First-principles data

Within DFT (LDA), Sc2Se in No. 194 is found to have a DOS within ~0.2 eV of E_F of 1.794 states/eV per atom.
The point defect Pt_Ge in stannite-type HgCu2GeS4 (1 of 4 replaced) was studied in DFT (r2SCAN), where its unit-cell parameter a equals 5.453 Å, its unit-cell edge length c equals 10.70 Å, its mean dopant-site bond length (CN = 4) equals 2.308 Å and its change in cell volume per atom equals -0.047 %.
Within MACE-MPA-0 (machine-learned potential), CuK4CsO2Se in No. 123 is found to have a cell volume per atom of 29.7 Å³/atom.
In experiments on GaInO3 (P63/mmc), a = 3.31, c = 12.039 Å (diffraction). GaInO3 II was studied in hybrid DFT (HSE06), where its unit-cell parameter a equals 3.317 Å and its unit-cell edge length c equals 12.04 Å.
Holes in CsBaPS4 in Pnma was studied in r2SCAN + SOC, where its largest ratio of power factor to scattering time at 300 K equals 12 ×10¹⁰ W/(m K² s), its largest ratio of power factor to scattering time at 600 K equals 18 ×10¹⁰ W/(m K² s) and its largest ratio of power factor to scattering time at 900 K equals 22 ×10¹⁰ W/(m K² s).
Au2Ag3Pd3 in No. 47 was studied in DFT (r2SCAN), where its Bader volume averaged over Pd sites equals 16.0 Å3, its Bader volume averaged over Ag sites equals 15.4 Å3 and its Bader volume averaged over Au sites equals 18.4 Å3.
GaTaO4 in Cmmm (+2% uniaxial strain along [010]) was studied in hybrid DFT (HSE06), where its computed minimum direct band gap equals 3.681 eV, its elastic strain energy equals 2.541 meV per atom and its applied uniaxial stress (σ > 0 for tension) equals 4.010 GPa.
PbMg2GeN4 in No. 31 was studied in DFT (LDA), where its cell volume per atom equals 13.2 Å³/atom.
GaCu2Pt8 in No. 12 was studied in DFT (r2SCAN), where its magnitude of the Ga quadrupole coupling constant equals 9.69 MHz and its highest Ga NQR frequency equals 4.90 MHz.
Within hybrid DFT (HSE06), Ga2Al6N4Sb3As in Cm is found to have a DOS within ~0.4 eV of E_F of 0.142 states/eV per atom.
Ni7Rh in Fm-3m was studied in DFT (r2SCAN), where its color coordinate L* equals 87, its CIELAB a* equals -1, its CIELAB b* (+ yellow, − blue) equals -2 and its C* value in CIELAB color space equals 2.
AuIrNi2 in No. 123 was studied in DFT (r2SCAN), where its Ni spin moment magnitude (with SOC) equals 0.65 μB and its Ir spin moment magnitude (with SOC) equals 0.55 μB.
Within DFT (r2SCAN), TiHf2CaN4 in No. 74 is found to have a ρλ along the worst axis of 18.4 ×10⁻¹⁶ Ω m².
In2Na2Te3S in No. 5 was studied in r2SCAN+rVV10 shifted to the HSE06 gap, where its computed optical absorption onset relative to E_g equals 0.12 eV, its lowest photon energy with direct absorption coefficient α_dir ≥ 10 μm⁻¹ equals 2.98 eV, its direct optical absorption coefficient α at λ = 589 nm equals 0.00 per μm and its η_max of an ideal 0.5 μm thick solar cell (direct transitions only) equals 14.4 %.
Within DFT (r2SCAN), Co2MnY2 in No. 71 is found to have an E_form of -0.08 eV per atom.
Within hybrid DFT (HSE06), ScCa2IO6 in No. 146 is found to have a lowest Γ-point phonon frequency excluding acoustic modes (imaginary reported as negative) of 117.4 cm-1.
Conduction electrons in SnGe2O6 in No. 15 was studied in HSE06 + SOC, where its largest ratio of power factor to scattering time at 300 K equals 2.5 ×10¹⁰ W/(m K² s), its largest ratio of power factor to scattering time at 600 K equals 6.8 ×10¹⁰ W/(m K² s) and its largest ratio of power factor to scattering time at 900 K equals 12 ×10¹⁰ W/(m K² s).
Within r2SCAN+U, MoInMnF6 in No. 163 is found to have a net magnetization of 0.89 μ_B/atom.
PbAg2SrCl8 in No. 2 was studied in r2SCAN+rVV10, where its normalized first moment of the occupied Cl 3p projected density of states about the VBM equals -2.27 eV.
Within DFT (r2SCAN), GaNiDy3S7 in No. 173 (at 600 kelvin) is found to have a lattice thermal conductivity (k_L) of 0.96 W/m-K, a phonon thermal conductivity of the isotopically pure crystal of 0.96 W/m-K, a lattice thermal conductivity at a grain size of 100 nm of 0.81 W/m-K, a phonon thermal diffusivity of 0.48 mm²/s, a ρc_v of 2.00 MJ/(m³ K) and a heat-capacity-weighted anharmonic phonon linewidth as a percentage of frequency of 4.7.
RuCa3C4 in No. 12 was studied in DFT (r2SCAN), where its color coordinate L* equals 69, its CIELAB a* equals 0.00, its CIELAB b* (+ yellow, − blue) equals 0.00 and its C* value in CIELAB color space equals 0.00.
Within r2SCAN with HSE06 band edges, the point defect Mn_Zr in α-zirconium tungstate (remark: further charges may be stable) is found to have an E_ZPL (hole capture, initial charge -1) of 2.82 eV, a lattice relaxation energy for hole capture by the -1 charge state of 1.11 eV, a mean phonon energy ħω for hole capture at q = -1 of 77 meV, a classical NMP hole-capture barrier (initial charge state -1) of 0.66 eV, a photoluminescence peak energy for radiative recombination of a valence-band hole with the defect in charge state -1 of 1.71 eV and a photoluminescence linewidth at 300 K for recombination of a valence-band hole with the defect in charge state -1 of 0.72 eV.
Within r2SCAN+rVV10, BiGd3O4Br4 in No. 38 is found to have a Bader volume averaged over Gd sites of 15.5 Å3, a Bader volume averaged over Bi sites of 19.1 Å3, a Bader volume averaged over O sites of 12.1 Å3 and a Bader volume averaged over Br sites of 32.9 Å3.
Fe9W2Sc in No. 166 was studied in DFT (r2SCAN), where its cell volume per atom equals 13.2 Å³/atom.
Within DFT (r2SCAN), Au4NiMg3 in No. 123 is found to have an unscreened Drude ħω_p of 6.56 eV, a plasmonic figure of merit −ε′/ε″ at 633 nm of 0.92, an opaque-surface solar absorptance α_sol of 22 %, a daylight transmission at 10 nm thickness of 20 %, a width of the hyperbolic frequency range of 0.00 eV and an average interband contribution to Im(ε) in the 800–2500 nm range of 46.
GaZnSc4 in No. 11 was studied in DFT (r2SCAN), where its Bader volume averaged over Sc sites equals 13.9 Å3, its Bader volume averaged over Zn sites equals 33.1 Å3 and its Bader volume averaged over Ga sites equals 34.2 Å3.
Within DFT (r2SCAN), Ga2ZnPt2 in No. 164 is found to have a shortest Pt–Ga bond length of 2.49 Å and a shortest Pt–Zn bond length of 2.60 Å.
Within hybrid DFT (HSE06), knebelite (FeMnSiO4) is found to have a computed energy gap of 3.03 eV.
Sc5Zn in C2/m was studied in DFT (r2SCAN), where its Sc-3d N(E_F) per eV per Sc atom equals 0.98 and its Zn-3d N(E_F) per eV per Zn atom equals 0.019.
Within DFT (r2SCAN), EuAcPd4 in F-43m is found to have an interband contribution to ε_2 at 3 eV of 15 and an interband contribution to ε_2 at 5 eV of 7.0.
Within hybrid DFT (HSE06), TaNb3N4 in P-6m2 is found to have a computed energy gap of 0.00 eV.
The point defect O_i in beta-silver aluminate (at the chemical potentials of the host's decomposition phases) was studied in r2SCAN with HSE06 band edges, where its formation energy (charge +1, Fermi level at VBM) equals 1.17 eV, its formation energy (charge -1, Fermi level at VBM) equals 3.50 eV and its formation energy (charge -2, Fermi level at VBM) equals 5.83 eV.